Calculated properties

Q: What does DFT-PBEsol give for MgSi4 (I4/m)?
A: The density of states within about 0.2 eV of the Fermi level is 0.368 states/eV per atom, the Drude plasma energy (mean over directions) is 9.118 eV, the Drude plasma energy (in the basal plane) is 8.331 eV, the Drude plasma energy (along c) is 10.52 eV, the resistivity times mean free path, ρλ (mean over directions) is 7.446 10⁻¹⁶ Ω m² and the resistivity times mean free path, ρλ (in the basal plane) is 8.462 10⁻¹⁶ Ω m².

Experiment gives unstrained ZnO (P63mc) a volume of 11.90 Å³/atom (293 K, diffraction).
Task: estimate the vdW-DF-cx result for B1 ZnO (-0.5% strain applied along the [111] axis).
Answer: volume 9.8 Å³/atom

Q: What does DFT (r2SCAN) give for PdZnAl3 (Cmce)?
A: The states at the Fermi level is 0.26 per eV per atom.

Q: What does HSE12s give for Ti2VMo2 (R-3m) (at a pressure of 2 GPa)?
A: The density of states within about 0.2 eV of the Fermi level is 0.969 states/eV per atom.

Q: What does r2SCAN+rVV10 give for MgNpBr6 (C2/m)?
A: The electron mass within layers is 5.5 m_e, the electron density of states mass is 10 m_e, the effective density of conduction states at 300 K is 8.2e+20 per cm³, the distance to the next conduction band of its spin is 0.01 eV, the hole mass is 12 m_e and the hole mass within layers is 12 m_e.

Q: What does hybrid DFT (HSE06) give for ZnBe2S3 (Fdd2)?
A: The electronic permittivity is 5.01, the refractive index is 2.24, the birefringence is 0.012, the reflectance below the gap is 0.146 and the electronic polarisability is 13.1 Å³ per formula unit.

Task: estimate the DFT (r2SCAN) result for a (11-20) slab of VMo2C2 (R-3m) (10.3 Å thick).
Answer: mean distance to the nearest neighbour 2.034 Å, distance between the film's outermost nuclei 9.105 Å and shortest distance between two atoms 1.944 Å

Q: What does DFT (r2SCAN) give for Hf2FeIr2CuGa2 (P-4m2)?
A: The mean Bader basin volume (Hf) is 12.4 Å³, the mean Bader basin volume (Fe) is 13.0 Å³, the mean Bader basin volume (Ir) is 21.9 Å³, the mean Bader basin volume (Cu) is 13.2 Å³ and the mean Bader basin volume (Ga) is 13.1 Å³.